{"formula": "CuSe", "sg": "P4/nmm", "xc": "DFT-PBEsol", "atomic volume [A^3/atom]": 18.2, "experimental value": "CuSe (P63/mmc): volume 19.31 Å³/atom (diffraction)"}
{"formula": "GdBiTe3", "sg": "R3m", "xc": "r2SCAN+rVV10", "total magnetic moment per atom [μ_B/atom]": 0.00}
{"formula": "ScInF6", "sg": "P2/c", "xc": "r2SCAN+rVV10", "D_calc [g/cm3]": 4.07, "energy relative to competing phases [meV per atom]": 7, "cohesive energy [eV/atom]": 5.08}
{"formula": "B2 LiMg", "xc": "DFT-PBEsol", "ρ_el-ph (T = 300 K, lowest-resistivity direction) [μΩ·cm]": 6.84, "ratio of the resistivity along the least conductive direction to that along the most conductive": 1.00, "resistivity due to phonon scattering at 77 K, calculated with Ziman's formula [μΩ·cm]": 0.87, "phonon-limited temperature coefficient of resistivity α (300 K) [% per K]": 0.38, "Drude transport lifetime τ_tr at room temperature [fs]": 14.5, "unscreened plasma energy ħω_p calculated with the PBEsol functional [eV]": 7.02}
{"formula": "HfSnSe4", "sg": "I-4", "xc": "DFT (LDA)", "formation energy per atom [eV/atom]": -0.54}
{"formula": "LiCoAsO4", "sg": "Pc", "xc": "DFT-PBE", "total magnetic moment per atom [μ_B/atom]": 0.00}
{"formula": "HfSSe", "sg": "P3m1", "case": "nanosheet, 5 layers thick", "xc": "DFT-PBE", "remark": "doubtful: it includes the strain energy of another functional's geometry", "cleavage energy E_cl [J/m^2]": -0.01}
{"formula": "In2AlN3", "sg": "P3m1", "xc": "DFT-PBEsol", "elastic Debye temperature θ_D [K]": 453.9}
{"formula": "PtCoO2", "sg": "R-3m", "case": "+1.5% (0001) biaxial strain", "xc": "DFT-r2SCAN", "atomic volume [A^3/atom]": 10.5}
{"formula": "RbRuBrF5", "sg": "P21/m", "xc": "r2SCAN+rVV10", "calculated bandgap energy [eV]": 0.65}
{"formula": "Ag2MnTeO6", "sg": "P21/c", "xc": "DFT-PBE", "D_calc [g/cm3]": 7.10, "cohesive energy [eV/atom]": 3.73}
{"formula": "cubic BaF2", "xc": "r2SCAN+rVV10", "atomic volume [A^3/atom]": 19.5, "experimental value": "volume 19.86 Å³/atom (diffraction)"}
{"formula": "vacancy-ordered double perovskite Rb2HfBr6", "sg": "Fm-3m", "xc": "r2SCAN+rVV10", "maximum eigenvalue of the hole effective-mass tensor [m_e]": 1.48, "splitting between the top two valence bands at the VBM [eV]": 0.00, "closest approach in energy of the next band to the lowest conduction band in the vicinity of the CBM [eV]": 0.00, "minimum splitting between the top two valence bands near the VBM [eV]": 0.00, "averaged effective mass of the heavier carrier type (electron or hole) [m_e]": 1.64, "electron–hole mass asymmetry (larger mean mass divided by smaller)": 1.11}
{"formula": "marcasite-type RuSb2", "sg": "Pnnm", "xc": "DFT-r2SCAN", "D_calc [g/cm3]": 8.87, "energy relative to competing phases [meV per atom]": -139, "cohesive energy [eV/atom]": 4.08, "experimental value": "density 9.063 g/cm³ (loellingite, 298 K)"}
{"formula": "MnTcBr6", "sg": "P312", "case": "double counting: following, kelvin: 600", "xc": "PBEsol+DMFT at 600 K, paramagnetic", "DMFT spectral gap in the paramagnetic state [eV]": 1.7, "largest persistent on-site moment along one axis in the paramagnetic DMFT solution [μB]": 4.8, "largest single-axis instantaneous local moment from dynamical mean-field theory [μB]": 4.83}
{"formula": "L12 MnNi3", "sg": "Pm-3m", "case": "double counting: fixed, kelvin: 600", "xc": "PBEsol+DMFT at 600 K with a fixed double counting", "magnetic-ion PDOS normalized to the total DOS at the poorer DMFT gap edge (0 when the gap is absent or determined by a wide band) [%]": 0.0}